First-principles data

## SmPd2Ge (Pnma)
r2SCAN results
distance to the convex hull: 0.0 meV per atom
density of states at the Fermi level: 0.38 per eV per atom
unrenormalised electronic heat capacity coefficient: 3.56 mJ/(mol K²)
density: 9.65 g/cm3

## Y$_2$Au$_2$Pb (P4$_2$/mnm)
r2SCAN results
distance to the convex hull: 3 meV per atom
crystal binding energy relative to isolated atoms: 4.45 eV per atom
density of states at the Fermi level: 0.28 per eV per atom
unrenormalised electronic heat capacity coefficient: 3.35 mJ/(mol K²)
density: 10.82 g/cm3
E$_{form}$ (SOC): -0.892 eV per atom

## AlB2-type CrB$_2$ (P6/mmm), +2% (0001) biaxial strain
PBEsol+DMFT results
coefficient of the T-linear term in the electronic heat capacity: 11.277 mJ/(mol K²)
experimental value: CrB2 (P6/mmm): Sommerfeld coefficient 12.99 mJ/(mol K²) (at a low temperature, from the heat capacity, on a single crystal)

## Ni₃Al in which Cu and Bi respectively replace 7 of 15 Ni and 2 of 5 Al atoms
r2SCAN results
remark: it fails the test of stability
relative formation volume: -11.7 %
formation enthalpy: -0.0691 eV/atom
decomposition energy (compound minus competing phases): 0.18 eV/atom

## YRhPt2 (P4/mmm)
r2SCAN results
distance to the convex hull: 29 meV per atom
crystal binding energy relative to isolated atoms: 6.12 eV per atom
density of states at the Fermi level: 0.94 per eV per atom
unrenormalised electronic heat capacity coefficient: 8.88 mJ/(mol K²)
density: 14.36 g/cm3
E$_{form}$ (SOC): -0.860 eV per atom

## Ca$_5$V$_3$O$_{12}$F (P-1)
r2SCAN results
C$_v$(50 K): 67 J/(mol K)
C$_v$(100 K): 187 J/(mol K)
C$_v$(200 K): 330 J/(mol K)
C$_v$(298 K): 399 J/(mol K)
C$_v$(600 K): 481 J/(mol K)
C$_v$(1000 K): 506 J/(mol K)

## WC-type MoN
r2SCAN results
C$_v$(50 K): 4.0 J/(mol K)
C$_v$(100 K): 15.6 J/(mol K)
C$_v$(200 K): 32.2 J/(mol K)
C$_v$(298 K): 40.2 J/(mol K)
C$_v$(600 K): 47.0 J/(mol K)
C$_v$(1000 K): 48.8 J/(mol K)

## rock salt SnP
PBEsol results
isotropically averaged linear thermal expansion coefficient (TEC) at 300 K: 14.87 ppm/K
mode-averaged Grüneisen parameter at T = 300 K: 1.966
isobaric heat capacity at 300 K: 49.06 J/(mol K)
absolute entropy at 298.15 K: 70.88 J/(mol K)

## Nb3Co2Si (Fd-3m)
r2SCAN results
vibrational entropy at 50 K: 12.6 J/(mol K)
vibrational entropy at 100 K: 49.2 J/(mol K)
vibrational entropy at 200 K: 120.6 J/(mol K)
vibrational entropy at 298 K: 172.8 J/(mol K)
vibrational entropy at 600 K: 272.4 J/(mol K)
vibrational entropy at 1000 K: 347.4 J/(mol K)

## Ga$_2$Al$_2$Hf$_3$Sn$_2$O$_{16}$ (C2/m)
r2SCAN, harmonic results
upper-to-lower edge frequency ratio of the lowest phonon band gap (r2SCAN, 1 if no gap): 1
zero-point energy (ZPE) calculated with r2SCAN: 72.6 meV per atom
phonon entropy at 298 K calculated with r2SCAN: 435 J/(mol K)

## Cs2Cu3InF12 (C2/m)
r2SCAN results
distance to the convex hull: 0.0 meV per atom
crystal binding energy relative to isolated atoms: 3.80 eV per atom
density of states at the Fermi level: 0.08 per eV per atom
unrenormalised electronic heat capacity coefficient: 3.6 mJ/(mol K²)
density: 4.67 g/cm3

## Mg$_6$Pd$_3$Sn (P4/mmm)
r2SCAN, harmonic, at constant volume results
constant-volume heat capacity at 298 K (r2SCAN, harmonic approximation): 234 J/(mol K)

## Rb2MnH5 (P4/mmm)
r2SCAN results
vibrational entropy at 50 K: 31.2 J/(mol K)
vibrational entropy at 100 K: 70.4 J/(mol K)
vibrational entropy at 200 K: 124.0 J/(mol K)
vibrational entropy at 298 K: 165.6 J/(mol K)
vibrational entropy at 600 K: 264.0 J/(mol K)
vibrational entropy at 1000 K: 352.8 J/(mol K)

## Y5Sb4Te (Immm)
r2SCAN+rVV10 results
distance to the convex hull: 3 meV per atom
crystal binding energy relative to isolated atoms: 5.01 eV per atom
density of states at the Fermi level: 0.21 per eV per atom
unrenormalised electronic heat capacity coefficient: 4.9 mJ/(mol K²)
density: 5.97 g/cm3
E$_{form}$ (SOC): -1.473 eV per atom

## BaAu2Zn2 (I4/mmm)
r2SCAN results
distance to the convex hull: 13 meV per atom
crystal binding energy relative to isolated atoms: 2.91 eV per atom
density of states at the Fermi level: 0.41 per eV per atom
unrenormalised electronic heat capacity coefficient: 4.85 mJ/(mol K²)
density: 9.62 g/cm3
E$_{form}$ (SOC): -0.552 eV per atom

## Ru$_5$ZnAl$_6$ (Immm)
r2SCAN results
distance to the convex hull: 0.0 meV per atom
crystal binding energy relative to isolated atoms: 5.25 eV per atom
density of states at the Fermi level: 0.22 per eV per atom
unrenormalised electronic heat capacity coefficient: 6.2 mJ/(mol K²)
density: 7.57 g/cm3

## BaPd$_6$Sb$_4$ (P-6m2)
r2SCAN results
distance to the convex hull: 73 meV per atom
crystal binding energy relative to isolated atoms: 3.92 eV per atom
density of states at the Fermi level: 0.42 per eV per atom
unrenormalised electronic heat capacity coefficient: 11.0 mJ/(mol K²)
density: 9.37 g/cm3
E$_{form}$ (SOC): -0.566 eV per atom

## IrNi$_5$ (Cmmm), -0.75% (010) biaxial strain
PBEsol+DMFT results
coefficient of the T-linear term in the electronic heat capacity: 41.202 mJ/(mol K²)

## Co4STe3 (P4mm)
PBEsol+DMFT results
coefficient of the T-linear term in the electronic heat capacity: 35.040 mJ/(mol K²)

## BaCa3Au4 (P4/mmm)
r2SCAN results
distance to the convex hull: 72 meV per atom
crystal binding energy relative to isolated atoms: 3.51 eV per atom
density of states at the Fermi level: 0.65 per eV per atom
unrenormalised electronic heat capacity coefficient: 12.24 mJ/(mol K²)
density: 8.45 g/cm3
E$_{form}$ (SOC): -0.758 eV per atom

## CaScPt$_2$ (P4/mmm)
r2SCAN results
distance to the convex hull: 0.0 meV per atom
crystal binding energy relative to isolated atoms: 5.52 eV per atom
density of states at the Fermi level: 0.44 per eV per atom
unrenormalised electronic heat capacity coefficient: 4.16 mJ/(mol K²)
density: 10.22 g/cm3
E$_{form}$ (SOC): -1.113 eV per atom

## CoRuNiAl (P4/nmm), 1/1 superlattice
PBEsol+DMFT results
coefficient of the T-linear term in the electronic heat capacity: 22.292 mJ/(mol K²)

## ordered Sr$_{0.75}$Ca$_{0.25}$Te (Cmmm)
r2SCAN+rVV10 results
vibrational entropy at 50 K: 14.4 J/(mol K)
vibrational entropy at 100 K: 38.0 J/(mol K)
vibrational entropy at 200 K: 69.0 J/(mol K)
vibrational entropy at 298 K: 88.2 J/(mol K)
vibrational entropy at 600 K: 122.6 J/(mol K)
vibrational entropy at 1000 K: 148.0 J/(mol K)

## Sr5Si7 (P-62m)
r2SCAN results
distance to the convex hull: 19 meV per atom
crystal binding energy relative to isolated atoms: 3.94 eV per atom
density of states at the Fermi level: 0.23 per eV per atom
unrenormalised electronic heat capacity coefficient: 6.4 mJ/(mol K²)
density: 3.45 g/cm3